Simulation summary

1. Na2CoO3 [C2/m, no. 12]: HSE06 hybrid DFT max. atomic moment 0.98 Bohr magnetons, μ_0M_s 0.00 T, magnetic energy difference ΔE = E_other − EFM (lowest-energy other order) -10 meV per magnetic atom
2. Sr3CoO5 [I4/mcm, no. 140]: r2SCAN meta-GGA max. atomic moment 2.90 Bohr magnetons, μ_0M_s 0.00 T, magnetic energy difference ΔE = E_other − EFM (lowest-energy other order) -5 meV per magnetic atom
3. MnCrO3 [Ibca, no. 73]: r2SCAN meta-GGA max. atomic moment 3.27 Bohr magnetons, μ_0M_s 0.00 T, magnetic energy difference ΔE = E_other − EFM (lowest-energy other order) -4.3 meV per magnetic atom
4. U2Ni3B [P63/mmc, no. 194]: r2SCAN meta-GGA max. atomic moment 1.07 Bohr magnetons, μ_0M_s 0.42 T, magnitude of the spin polarisation of the Fermi-level density of states 14 %, magnetic energy difference ΔE = E_other − EFM (lowest-energy other order) 7 meV per magnetic atom
5. Y2ScGe2 [Pnma]: r2SCAN meta-GGA max. atomic moment 0.21 Bohr magnetons, μ_0M_s 0.00 T, magnitude of the spin polarisation of the Fermi-level density of states 0.0 %, magnetic energy difference ΔE = E_other − EFM (lowest-energy other order) -6 meV per magnetic atom
6. MgMnGe [P4/nmm]: r2SCAN+rVV10 max. atomic moment 3.55 Bohr magnetons, μ_0M_s 0.00 T, magnitude of the spin polarisation of the Fermi-level density of states 0.0 %, magnetic energy difference ΔE = E_other − EFM (lowest-energy other order) -149 meV per magnetic atom; vs measured: ordered moment = 3.3 μB (for Mn, give or take 0.1, if the moments lie in the basal plane, at 2 K, by neutron diffraction)
7. Fe4(OH)F7 [P1, no. 1]: r2SCAN+U max. atomic moment 3.47 Bohr magnetons, μ_0M_s 0.00 T, magnetic energy difference ΔE = E_other − EFM (lowest-energy other order) -17 meV per magnetic atom
8. Ca2MnN3 [Immm, no. 71]: r2SCAN+rVV10 max. atomic moment 2.14 Bohr magnetons, μ_0M_s 0.16 T, magnitude of the spin polarisation of the Fermi-level density of states 72 %, magnetic energy difference ΔE = E_other − EFM (lowest-energy other order) 21 meV per magnetic atom